{"formula": "EuIr₂Ga₈", "sg": "Pbam, no. 55", "xc": "DFT-r2SCAN", "V/N [Å^3/atom]": 17.4}
{"formula": "Ag₇CuGe₄Se₄S₈", "sg": "P1, no. 1", "xc": "r2SCANh", "V/N [Å^3/atom]": 22.9}
{"formula": "BiGaSnO₅", "sg": "C2/c, no. 15", "xc": "DFT-r2SCAN", "V/N [Å^3/atom]": 13.3}
{"formula": "La₆As₃P", "sg": "Cm, no. 8", "xc": "BEEF-vdW", "V/N [Å^3/atom]": 33.4}
{"formula": "Ir₂₁B₆Sn₂", "sg": "Fm-3m, no. 225", "case": "5 GPa", "xc": "PET-MAD-S 1.6 (machine-learned potential)", "V/N [Å^3/atom]": 12.8}
{"formula": "cubic perovskite MgRbCl₃", "xc": "SevenNet-0 (machine-learned potential)", "V/N [Å^3/atom]": 25.9, "observed": "MgRbCl3 (P63/mmc): volume 25.54 Å³/atom (diffraction)"}
{"formula": "ν-SmBO₃", "xc": "DFT-r2SCAN", "V/N [Å^3/atom]": 11.8, "observed": "SmBO3 (P1): volume 11.80 Å³/atom (diffraction)"}
{"formula": "Ti₃S₂Se₄", "sg": "P3m1, no. 156", "case": "-1% (0001) biaxial strain", "xc": "HSE06+D3(BJ)", "V/N [Å^3/atom]": 19.2}
{"formula": "Nb₅VRu₄", "sg": "C2/m, no. 12", "xc": "DFT-r2SCAN", "V/N [Å^3/atom]": 15.7}
{"formula": "rhombohedral BaTiO3", "sg": "R3m", "case": "+2% biaxial strain in the (10-10) plane", "xc": "mBEEF", "V/N [Å^3/atom]": 13.6, "observed": "unstrained BaTiO3 (R3m): volume 12.85 Å³/atom (diffraction)"}
{"formula": "In₄GaP₃As₂", "sg": "R3m, no. 160", "case": "uniaxially strained by +1.5% along [11-20]", "xc": "GFN1-xTB (tight binding)", "V/N [Å^3/atom]": 26.1}
{"formula": "In₄N₂PAs", "sg": "Pmm2, no. 25", "case": "1.5 GPa", "xc": "PET-OMAD-S (machine-learned potential)", "V/N [Å^3/atom]": 20.3}
{"formula": "Ta3SiN4", "sg": "Pm-3m", "xc": "DFT-r2SCAN", "V/N [Å^3/atom]": 10.6}
{"formula": "ZrCuZn₂", "sg": "F-43m, no. 216", "xc": "vdW-DF3-opt1", "V/N [Å^3/atom]": 14.9}
{"formula": "YZrIrO₆", "sg": "Pc, no. 7", "xc": "DFT-r2SCAN", "V/N [Å^3/atom]": 12.3}
{"formula": "LaCrCl₂F₄", "sg": "I4/mmm, no. 139", "case": "+2% (001) biaxial strain", "xc": "DFT (LDA)", "V/N [Å^3/atom]": 22.5}
{"formula": "Nb₂MoO₆", "sg": "P2₁/c, no. 14", "xc": "DFT-r2SCAN", "V/N [Å^3/atom]": 11.4}
{"formula": "HfTaTi₂O₈", "sg": "C2/m, no. 12", "case": "+4.5% (001) biaxial strain", "xc": "CHGNet 0.3.0 (machine-learned potential)", "V/N [Å^3/atom]": 11.9}
{"formula": "TiWNi2Al4", "sg": "Pmm2", "xc": "PET-OMat-S (machine-learned potential)", "V/N [Å^3/atom]": 14.1}
{"formula": "Cs₃Ba₂PuO₆", "sg": "C2/m, no. 12", "xc": "DFT-r2SCAN", "V/N [Å^3/atom]": 21.7}
{"formula": "NbWSnP", "sg": "Imm2, no. 44", "xc": "TM", "V/N [Å^3/atom]": 17.5}
{"formula": "K₂AgCr₂O₈·2H₂O", "sg": "P-1, no. 2", "xc": "DFT-r2SCAN", "V/N [Å^3/atom]": 12.8}
{"formula": "Pr5P4S", "sg": "Immm", "xc": "DFT-PBEsol", "V/N [Å^3/atom]": 23.6}
{"formula": "Cs₆H₅I", "sg": "C2/m, no. 12", "xc": "r2SCAN+rVV10", "V/N [Å^3/atom]": 36.0}
{"formula": "KTcF5", "sg": "C2/c", "xc": "DFT-r2SCAN", "V/N [Å^3/atom]": 18.5}
{"formula": "Sn₅O(PO₄)₆", "sg": "R-3, no. 148", "xc": "DFT-r2SCAN", "V/N [Å^3/atom]": 14.9}
{"formula": "MoGe2", "sg": "Pnma", "xc": "DFT-r2SCAN", "V/N [Å^3/atom]": 15.7, "observed": "volume 15.65 Å³/atom (diffraction)"}
{"formula": "AmCm(PO4)2", "sg": "I-4m2", "xc": "DFT-r2SCAN", "V/N [Å^3/atom]": 13.0}
{"formula": "La4CoZn3", "sg": "P4/mmm", "xc": "DFT-r2SCAN", "V/N [Å^3/atom]": 25.6}
{"formula": "Mn₃Ni₂", "sg": "Immm, no. 71", "xc": "PET-OMat-S (machine-learned potential)", "V/N [Å^3/atom]": 11.0}
{"formula": "BaCaMgAsP", "sg": "Cmc2₁, no. 36", "xc": "r2SCAN+rVV10", "V/N [Å^3/atom]": 27.2}
{"formula": "Pb3SnHgSe5", "sg": "R3m", "xc": "DFT-r2SCAN", "V/N [Å^3/atom]": 27.8}